Calculated properties

With HSE06+D3, we obtain for LiTlSe (Pnma) a volume of 21 Å³ per atom.
Calculations on Mg(BrO₃)₂ (Fdd2, No. 43) with DFT (r2SCAN) yield a volume of 13 Å³ per atom.
With optB88-vdW, we obtain for SnSi3 (Fmm2) (+1% biaxial strain in the (001) plane) a volume of 25 Å³ per atom.
Calculations on ScTi₂Rh₄Sb (P4/mmm, No. 123) with DFT (r2SCAN) yield a volume of 16 Å³ per atom.
With hybrid DFT (HSE06), we obtain for SrHfN₂ (P4/nmm, No. 129) a volume of 17 Å³ per atom.
With r2SCAN+rVV10, we obtain for CoI₂ (P4₂/nmc, No. 137) a volume of 35 Å³ per atom.
With vdW-DF-cx, we obtain for wurtzite ZnO (under uniaxial strain of +1.5% in the [0001] direction) a volume of 12 Å³ per atom. Measurements on unstrained ZnO (P63mc) find a volume of 11.80 Å³/atom (diffraction).
Calculations on tetragonal CeVO₄ (I4₁/amd, No. 141) with DFT-PBE yield a volume of 15 Å³ per atom. Experimentally, it has a volume of 14.83 Å³/atom (diffraction).
Calculations on α-Sn (Fd-3m) (at 1.5 GPa) with PBE+D3(BJ) yield a volume of 35 Å³ per atom. In experiments on Sn (Fd-3m) at ambient pressure, the volume is 34.19 Å³/atom (diffraction).
Calculations on AgInTe₂ (R3m, No. 160) with DFT-PBE yield a volume of 35 Å³ per atom. As measured, AgInTe2 (I-42d) has a volume of 33.02 Å³/atom (diffraction).
Calculations on famatinite-type Ga₀.₇₅Al₀.₂₅As with PET-OMAD-S (machine-learned potential) yield a volume of 23 Å³ per atom.
Calculations on Sb2S3 (P21/m) with r2SCAN+rVV10 yield a volume of 26 Å³ per atom. Measurements on Sb2S3 (Pnma) find a volume of 24.33 Å³/atom (225 K, diffraction).
Calculations on SrAl₂Ge₂ (P-3m1, No. 164) with DFT (r2SCAN) yield a volume of 23 Å³ per atom.
With r2SCAN+rVV10, we obtain for Rb₂Se₃ (Cmc2₁, No. 36) a volume of 33 Å³ per atom. Experiment gives it a volume of 34.02 Å³/atom (diffraction).
Calculations on Li₂Th(CN₂)₃ (P6₃22, No. 182) with DFT-PBEsol yield a volume of 13 Å³ per atom.
Calculations on KGeI3 (Pna21) with r2SCAN+rVV10 yield a volume of 39 Å³ per atom.
With DFT-PBEsol, we obtain for Ru₆PtNi (P-6m2, No. 187) a volume of 13 Å³ per atom.
Calculations on CaLu₂C₆ (C2/m, No. 12) with DFT (r2SCAN) yield a volume of 13 Å³ per atom.
With DFT (r2SCAN), we obtain for LiNiH₂ (R-3m, No. 166) a volume of 7 Å³ per atom.
Calculations on antiperovskite Sc₃InC (Pm-3m, No. 221) with DFT-PBE yield a volume of 19 Å³ per atom.
Calculations on Y₂Br₃ (C2/m, No. 12) with r2SCAN+rVV10 yield a volume of 29 Å³ per atom.
Calculations on TaBe2 (Fd-3m) with DFT (r2SCAN) yield a volume of 11 Å³ per atom.
With r2SCAN+U, we obtain for Rb₂KNiF₆ (I4/mmm, No. 139) a volume of 17 Å³ per atom.
With r2SCAN+rVV10, we obtain for RaSrAs₂ (P6₃/mmc, No. 194) a volume of 35 Å³ per atom.